Computed values

## V5RuGe2 (space group P-4m2, No. 115), uniaxially strained by -0.8% along [100]
r2SCAN meta-GGA results
computed band gap: 0.00 eV

## Ta2VRe3 (space group P63/mmc)
r2SCAN meta-GGA results
volume per atom: 15.9 Å3/atom

## NaSb (space group P21/c, No. 14), holes
r²SCAN + SOC results
remark: The undoped crystal's own electrons and holes change the coefficient by 10 μV/K or more up to 10¹⁸ per cm³ at 600 K and up to 10¹⁹ at 900 K, and the second set's often at heavier doping and lower temperature too. Those values, of which some even have their sign reversed, hang on the gap, and on giving electrons and holes the same relaxation time. r2SCAN usually makes a gap too narrow. HSE06 gives these bands a gap of 0.89 eV
Seebeck coefficient α for a doping density of 1e+18/cm³ at 600 K: 626 μV/K
Seebeck coefficient α for a doping density of 1e+19/cm³ at 600 K: 473 μV/K
Seebeck coefficient α for a doping density of 1e+20/cm³ at 600 K: 280 μV/K
Seebeck coefficient α for a doping density of 1e+21/cm³ at 600 K: 103 μV/K

## Tl2PbUSe4 (space group P2/m, No. 10)
r²SCAN+rVV10 results
Js: 0.097 T

## Ba4Y2Fe2O11 (space group Pmc21, No. 26)
r²SCAN+U shifted to the HSE06 gap results
computed E_onset − Eg: 0.39 eV
energy at which direct absorption first reaches 10 per micrometre: 2.88 eV
direct contribution to the absorption coefficient at 589 nm: 0.00 per μm
theoretical maximum power conversion efficiency of a 0.5 μm thick solar cell from direct absorption: 14.3 %

## silver(I) nitrate phase II, holes
HSE06 + SOC results
Seebeck coefficient α for a doping density of 1e+18/cm³ at 600 K: 700 μV/K
Seebeck coefficient α for a doping density of 1e+19/cm³ at 600 K: 502 μV/K
Seebeck coefficient α for a doping density of 1e+20/cm³ at 600 K: 305 μV/K
Seebeck coefficient α for a doping density of 1e+21/cm³ at 600 K: 122 μV/K

## ScPdGa (space group Pnma, No. 62)
r2SCAN meta-GGA results
TCR at 300 K: 0.35 % per K
77 K resistivity: 8.2 μΩ cm
8 nm wire resistivity at 300 K along the best of three axes: 43 μΩ cm
current-weighted electron mean free path at 300 K: 4.0 nm
Drude lifetime τD at T = 300 K: 5.8 fs
Wiedemann–Franz estimate of κe at T = 300 K: 19 W/m·K

## Li2MgZnH6 (space group R3), at 6 GPa
r²SCAN+D4 results
mean high-frequency relative permittivity: 4.465
isotropically averaged refractive index n(λ → ∞): 2.113
ne − no: 0.029

## NaCaSiO3(OH) (space group P21, No. 4), H vacancy (V_H)
r²SCAN with HSE06 band edges results
emission bandwidth at 300 K for electron capture by a center of charge 0: 0.81 eV

## bismuth antimonate (BiSbO4) (space group Pnna, No. 52)
HSE06 hybrid DFT results
volume per atom: 13.4 Å3/atom
experiment: BiSbO4 (C2/c): volume 12.86 Å³/atom (293 K, diffraction)

## Mo5NbRh2 (space group P-4m2, No. 115), same cell size and shape as Ta5NbRh2
r²SCAN-L results
computed band gap: 0.00 eV

## Pd3Au3Al (space group Cmmm, No. 65)
r2SCAN meta-GGA results
DOS at the Fermi level (SOC included): 0.29 per eV per atom

## CsBi2CuS4 (space group Cmc21, No. 36)
r²SCAN+rVV10 shifted to the HSE06 gap results
refractive index n along [100] at λ = 589 nm: 3.73
RI at 589 nm (along b): 3.76
refractive index nc at 589 nm: 4.55

## (02-21)-oriented Pb4CuV3O12 surface (space group P-3, No. 147)
r2SCAN meta-GGA results
surface energy γ: 0.31 J m-2

## LaRuZnGa2 (space group P4/mmm)
r2SCAN meta-GGA results
stiffness coefficient c11: 256 GPa
stiffness coefficient c12: 24.1 GPa
stiffness coefficient c13: 22.1 GPa
stiffness coefficient c33: 231 GPa
stiffness coefficient c44: 16.6 GPa
stiffness coefficient c66: 19.4 GPa

## Pd7InSb2P2 (space group I4/mmm, No. 139)
r2SCAN meta-GGA results
occupation n_4d per Pd atom: 9.2
occupied Pd 4d band centre relative to EF: -3.38 eV
occupation n_5s per In atom: 1.2
occupied In 5s band centre relative to EF: -5.87 eV
occupation n_5p per In atom: 2.0
occupied In 5p band centre relative to EF: -3.70 eV

## Zr2GeN (space group P63/mmc, No. 194)
PET-OMat-S (machine-learned potential) results
lowest optical phonon frequency at Γ (imaginary shown as negative): 78.91 cm^-1

## Sr2Mg17 (space group P63/mmc, No. 194), evaluated at temperature T = 600 K
r2SCAN meta-GGA results
remark: metallic, and in good metals electrons carry most of the heat; the lattice part leaves out scattering by electrons, so may be too high
κL,a: 1.0 W/m·K
lattice thermal conductivity along the b axis: 1.0 W/m·K
κL,c: 1.1 W/m·K

## Lu(SeO3)F (space group P21/m, No. 11)
r²SCAN + SOC results
magnitude of the valence-band spin splitting: 0.00 meV
valence-band spin-splitting coefficient α: 0.00 eV Å
spin splitting ΔCB: 0.00 meV
coefficient α of the linear-in-k spin splitting in the conduction band: 0.00 eV Å

## Mo3Ni (space group Cmmm, No. 65)
GGA-PBEsol results
N(E) within ~0.2 eV of EF: 0.815 states/eV per atom
average electron speed at the Fermi level: 4.620 10⁵ m/s
Voigt–Reuss–Hill shear modulus: 97.16 GPa
VRH Young's modulus: 260.0 GPa
orientationally averaged unscreened plasma frequency: 6.822 eV
direction-averaged ρλ: 6.393 10⁻¹⁶ Ω m²

## Sr3AlWN5 (space group P21/c)
r2SCAN meta-GGA results
computed band gap: 2.38 eV

## Y2InSi2 (space group P4/mbm, No. 127), gap: HSE06, wavelength: 365, period: 100, width: 30, height: 150
Meep, on r²SCAN results
wire-grid polarizer extinction ratio at 365 nm: 32.8 dB
WGP transmission T (λ = 365 nm): 67 %

## Cd4OS3 (space group Pmn21, No. 31)
r2SCAN meta-GGA results
remark: signs depend on the cell's orientation
second harmonic generation (SHG) coefficient d33: 0.99 pm/V
second harmonic generation (SHG) coefficient d32: 0.10 pm/V
second harmonic generation (SHG) coefficient d31: -0.04 pm/V

## europium orthotantalate (EuTaO4) (space group C2/c, No. 15)
HSE06 hybrid DFT results
computed band gap: 3.39 eV

## nickel(II) telluride (NiTe) (space group R-3m, No. 166)
DFT-LDA results
N(E) within ~0.2 eV of EF: 0.671 states/eV per atom
average electron speed at the Fermi level: 5.100 10⁵ m/s

## (100)-oriented Pb3Sn2Se2Te3 surface (space group C2/m, No. 12), 6.4 Å thick film
SCAN+rVV10 results
E_vac − E_VBM: 4.59 eV

## BiSb7Te12 (space group C2/m), N on Te's site, site 8j at 0.03 0.38 0.35
HSE06 hybrid DFT results
(1−/0) thermodynamic transition level above the valence band edge: 0.00 eV
(1−/0) thermodynamic transition level below the conduction band edge: 0.48 eV

## NbRuPd (space group C2/m, No. 12)
r2SCAN meta-GGA results
volume per atom: 15.4 Å3/atom

## AuNbF10 (space group P-1, No. 2)
r²SCAN+rVV10 results
stiffness coefficient c45: 0.9 GPa
stiffness coefficient c46: 1.2 GPa
stiffness coefficient c56: -2.3 GPa

## silicon carbide (SiC) (space group P-6m2, No. 187), P = 3 GPa
r²SCAN+rVV10 results
a: 3.068 Å
c lattice constant: 6.350 Å
theoretical density: 2.572 g/cm^3
mean NN distance: 1.771 Å
minimum first-shell distance around Si: 1.771 Å
longest Si bond length in the first coordination shell: 1.771 Å
experiment: SiC (4H, P63mc) at ambient pressure: density 3.16 g/cm³

## YMg5Rh (space group Cmcm, No. 63)
r2SCAN meta-GGA results
imaginary part of the interband dielectric function at 3 eV: 9.4
imaginary part of the interband dielectric function at 5 eV: 3.0

## Zn3PrBi2 (space group P-3m1, No. 164)
r2SCAN meta-GGA results
N(E) within ~0.2 eV of EF: 0.813 states/eV per atom
spin polarisation in the vicinity of the Fermi level: 64.60 %
maximum atom-resolved spin moment: 2.122 μ_B